## Y$_{3}$CuSiSe$_{7}$ (P6$_{3}$)
HSE results
calculated least direct gap: 2.67 eV
calculated band gap with spin-orbit coupling: 2.36 eV

## MgHfO$_{3}$ (R3c)
HSE results
calculated least direct gap: 6.94 eV

## Li$_{5}$ReO$_{5}$ (C2/m)
HSE results
calculated least direct gap: 1.44 eV

## RbFePaO5 (C2/c)
HSE results
calculated least direct gap: 1.69 eV

## HfSnN$_{2}$ (R$\bar{3}$m)
HSE results
calculated least direct gap: 1.12 eV
calculated band gap with spin-orbit coupling: 0.09 eV

## FrB$_{3}$H$_{8}$ (Cmcm)
HSE results
calculated least direct gap: 7.25 eV
calculated band gap with spin-orbit coupling: 7.09 eV
calculated least direct gap with spin-orbit coupling: 7.25 eV

## Mn$_{2}$PtO$_{6}$ (P$\bar{3}$1m)
r²SCAN+U results
calculated least direct gap: 1.06 eV

## KUI$_{2}$Br$_{8}$ (P$\bar{1}$)
HSE results
calculated least direct gap: 2.04 eV

## Pr$_{2}$NiCoO$_{6}$ (R$\bar{3}$)
HSE results
remark: 4f levels left out
calculated least direct gap: 1.91 eV

## RbCuHfS$_{3}$ (Cmcm)
HSE results
calculated least direct gap: 1.67 eV
experiment: band gap 1.7 eV (powder, diffuse reflectance)

## Li$_{3}$AlF$_{6}$ (C2/c)
HSE results
calculated least direct gap: 10.45 eV
calculated band gap with spin-orbit coupling: 10.45 eV

## Tb2Au5F21 (P-1)
HSE results
remark: 4f levels left out
calculated least direct gap: 4.05 eV
calculated band gap with spin-orbit coupling: 3.91 eV
calculated least direct gap with spin-orbit coupling: 3.91 eV

## C$_{6}$H$_{24}$Ba$_{2}$N$_{2}$NiO$_{24}$ (P$\bar{1}$)
HSE results
calculated least direct gap: 4.91 eV

## Cs$_{2}$MgSnBr$_{6}$ (Fm$\bar{3}$m)
HSE results
calculated least direct gap: 3.48 eV
calculated band gap with spin-orbit coupling: 3.00 eV
calculated least direct gap with spin-orbit coupling: 3.42 eV

## tetragonal PdO (P42/mmc)
HSE results
calculated least direct gap: 0.90 eV
calculated band gap with spin-orbit coupling: 0.84 eV
calculated least direct gap with spin-orbit coupling: 0.84 eV
experiment: band gap 0.8 eV, optical gap 0.6 eV (298 K, diffuse reflectance)

## Cs$_{2}$S$_{4}$O$_{13}$ (P$\bar{1}$)
HSE results
calculated least direct gap: 6.99 eV

## Na$_{2}$Co(HPO$_{3}$)$_{2}$ (P2$_{1}$2$_{1}$2$_{1}$)
HSE results
calculated least direct gap: 4.94 eV

## In3O3(BO3) (P63/m)
HSE results
calculated least direct gap: 3.48 eV
calculated band gap with spin-orbit coupling: 3.47 eV

## Bi$_{4}$Cu$_{2}$O$_{4}$Te$_{3}$ (I4/mmm)
HSE results
calculated least direct gap: 0.51 eV
calculated band gap with spin-orbit coupling: 0.00 eV
density: 9.15 g/cm³
energy above competing phases: 9 meV/atom

## NaTl$_{2}$Al$_{3}$F$_{12}$ (R$\bar{3}$m)
HSE results
calculated least direct gap: 6.97 eV
calculated band gap with spin-orbit coupling: 6.61 eV
calculated least direct gap with spin-orbit coupling: 6.64 eV

## Cs$_{2}$KGaCl$_{6}$ (Fm$\bar{3}$m)
HSE results
calculated least direct gap: 4.95 eV
calculated band gap with spin-orbit coupling: 4.93 eV

## B1 SrSe
optB88-vdW results
calculated least direct gap: 2.80 eV
experiment: smallest direct gap 4.47 eV (NaCl type, single crystal, 2 K, direct gap at X point)

## RbTlGeS3 (C2/m)
HSE results
calculated least direct gap: 2.96 eV
calculated band gap with spin-orbit coupling: 2.51 eV
calculated least direct gap with spin-orbit coupling: 2.92 eV

## C9H7FO2S (P-1)
HSE results
calculated least direct gap: 5.20 eV
calculated band gap with spin-orbit coupling: 5.12 eV

## Sr$_{2}$FeO$_{3}$Cl (P4/nmm)
HSE results
calculated least direct gap: 3.93 eV

## ZnTe (P$\bar{3}$m1)
HSE results
calculated least direct gap: 1.75 eV
calculated band gap with spin-orbit coupling: 1.43 eV
calculated least direct gap with spin-orbit coupling: 1.43 eV
experiment: ZnTe (F-43m): band gap 2.26 eV (bulk); ZnTe (sphalerite, F-43m): band gap 2.25 eV (at Γ)

## MnSO$_{3}$ (R$\bar{3}$)
HSE results
calculated least direct gap: 5.51 eV

## MnGeSi$_{2}$N$_{5}$ (P2$_{1}$/m)
r²SCAN+rVV10 results
calculated least direct gap: 2.06 eV

## SnPO$_{3}$F (P2$_{1}$/c)
GW (G0W0@r²SCAN) results
calculated least direct gap: 5.90 eV
quasiparticle weight at valence top: 0.82
quasiparticle weight at conduction bottom: 0.85
calculated band gap with spin-orbit coupling: 5.88 eV
calculated least direct gap with spin-orbit coupling: 5.88 eV

## CaB$_{2}$Se$_{6}$ (Cmce)
r²SCAN+rVV10 results
calculated least direct gap: 1.62 eV

## Gd$_{4}$GaSbS$_{9}$ (Aea2)
BLYP results
calculated least direct gap: 1.23 eV
experiment: band gap 2.41 eV (orthorhombic)

## Tl$_{2}$CuI$_{2}$F$_{2}$ (P$\bar{1}$)
r²SCAN+U+rVV10 results
calculated least direct gap: 0.87 eV
calculated band gap with spin-orbit coupling: 0.59 eV